| Formula | Symmetry | System | Functional | Remark | Result | experimental value |
|---|---|---|---|---|---|---|
| orthorhombic Pb₃O₄(100)/scheelite HfGeO₄(001) junction | - | - | r2SCAN+rVV10 with HSE06 band edges | - | barrier height for holes going from Pb₃O₄ to HfGeO₄ 1.74 eV; barrier height for electrons going from HfGeO₄ to Pb₃O₄ -2.77 eV | - |
| In₂Ta₃Se₆ | P6̄m2, #187 | - | r2SCAN+rVV10 | - | mean atomic volume 22.5 Å³ per atom | - |
| PbZrO₃ | R3c, #161 | - | Meep, on r2SCAN with the gap of HSE06 | - | wire-grid PER at 193 nm 32.3 dB; WGP transmittance at 193 nm 22 % | - |
| ThAuSi | P6̄m2, #187 | - | linear response in r2SCAN | - | r2SCAN electron-phonon coupling strength 1.17 | - |
| Ni₃Te₄Se₂ | C2/m, #12 | - | DFT (r2SCAN) | - | ⟨V_Bader⟩(Ni) 12.1 Å3; ⟨V_Bader⟩(Te) 26.6 Å3; ⟨V_Bader⟩(Se) 23.7 Å3 | - |
| SrBiO₂F | P2₁/m, #11 | - | DFT (r2SCAN) | - | E_hull 43 meV atom⁻¹; crystal binding energy relative to isolated atoms 4.66 eV atom⁻¹; density 6.10 g/cc; ΔEf with SOC -2.451 eV atom⁻¹ | - |
| K2BaMg(PO4)2 | P-3m1 | - | r2SCAN+U, scaled to measurement | - | photoluminescence (PL) emission energy of divalent manganese from r2SCAN with a Hubbard U correction 2.15 eV | - |
| Fe₃AlO₆ | Ia3̄, #206 | - | r2SCAN+U | - | net magnetization after relaxing the spin orientations 0.00 T; energy of the FM state above the lowest magnetic order (collinear or noncollinear) 80 meV per magnetic atom | - |
| LaGaOS₂ | Pbcm, #57 | - | r2SCAN+rVV10 | - | compression modulus 89 GPa | - |
| amorphous InGaZnO<sub>4</sub> | - | Se incorporated on the Ga site | hybrid DFT (HSE06) | this method failed its lab check; a learned potential made the glass | standard deviation over sites of the +2/+1 transition level above the valence band edge 0.27 eV | - |
| CaCo₂As₂ | I4/mmm, #139 | - | DFT (r2SCAN) | - | plasma energy 4.23 eV; rms Fermi velocity ⟨v_F²⟩^(1/2) 5.06 ×10⁵ m/s; ρ0 × λ 14.7 ×10⁻¹⁶ Ω m²; plasma frequency along the direction where it is lowest 3.92 eV; ωp,max 4.78 eV; product of resistivity and electron mean free path along the most favourable axis 12.5 ×10⁻¹⁶ Ω m² | plasma energy 3.22 eV (single crystal, in the basal plane, 300 K, ab-plane reflectance) |
| Ag₂NiO₃ | P3̄m1, #164 | - | r2SCAN+U | - | PDOS(EF) of silver 4d orbitals per eV per atom of Ag 0.28; PDOS(EF) of nickel 3d orbitals per eV per atom of Ni 0.24; PDOS(EF) of oxygen 2p orbitals per eV per atom of O 0.44 | - |
| CaSnS₂ | P2₁/m, #11 | electrons | HSE06+SOC | - | peak thermoelectric power factor per relaxation time at 900 K 18 ×10¹⁰ W/(m K² s) | - |
| In₃NAs₂ | P3m1, #156 | +2% isotropic strain within the (101̄0) plane | DFT (PBEsol) | - | lowest ω_opt(Γ) (< 0 if imaginary) 36.51 cm⁻¹ | - |
| KPuGeS₃ | P2₁/m, #11 | - | r2SCAN+rVV10 | - | modulus of the Pu atomic spin moment with SO coupling 4.51 μ_B; net spin magnetic moment including spin–orbit interaction 4.84 μB per formula unit | - |
| Y₃AlN | Pm3̄m, #221 | neutral missing N atom, N-rich | DFT (r2SCAN) | - | defect formation energy without geometry optimisation 5.13 eV | - |
| CdZn₃O₄ | Pmn2₁, #31 | - | hybrid DFT (HSE06) | - | calculated minimum direct band gap 2.00 eV; calculated SOC-corrected band gap 1.99 eV | CdZn3O4 (alloy, P63mc): band gap 2.46 eV (film, near-band-edge luminescence) |
| Cd₃Zn₂S₃Te₂ | Cm, #8 | Ga-for-Cd substitution (site 3 of 3), site fraction 1/9 | hybrid DFT (HSE06) | doubtful: it includes the strain energy of another functional's geometry | substitution energy 1.30 eV | - |
| Tl₂MnSiSe₄ | I4̄2m, #121 | - | hybrid DFT (HSE06) | - | calculated electronic band gap 1.07 eV | - |
| Cs₂NaIrF₆ | Fm3̄m, #225 | - | PET-MAD-S 1.6 (machine-learned potential) | - | E_form -2.56 eV atom⁻¹ | - |
| Ba2PuZrO6 | Fm-3m | - | r2SCAN+U | - | electric field gradient (EFG) Vzz at barium nuclei 0.48 ×10²¹ V/m²; EFG asymmetry parameter η at the Ba site 0.00; Ba quadrupolar coupling constant CQ (absolute value) 2.75 MHz; highest pure quadrupole resonance frequency of barium 1.37 MHz; electric field gradient (EFG) Vzz at zirconium nuclei 1.21 ×10²¹ V/m²; EFG asymmetry parameter η at the Zr site 0.00 | - |
| BaSr₂GeO | P4/mmm, #123 | - | r2SCAN+rVV10 | - | O 2p orbital occupancy per atom 5.4; mean energy of the filled oxygen 2p states measured from the Fermi level -4.57 eV | - |
| CaNi₂CuGa₄ | R3̄m, #166 | - | DFT (r2SCAN) | - | electronic DOS at the Fermi energy 0.39 per eV per atom | - |
| Pd₃As₂S₆ | P3̄m1, #164 | - | rev-vdW-DF2 | - | density 4.97 g/cc; formation energy ΔEcp relative to the most competing phases 18 meV atom⁻¹ | - |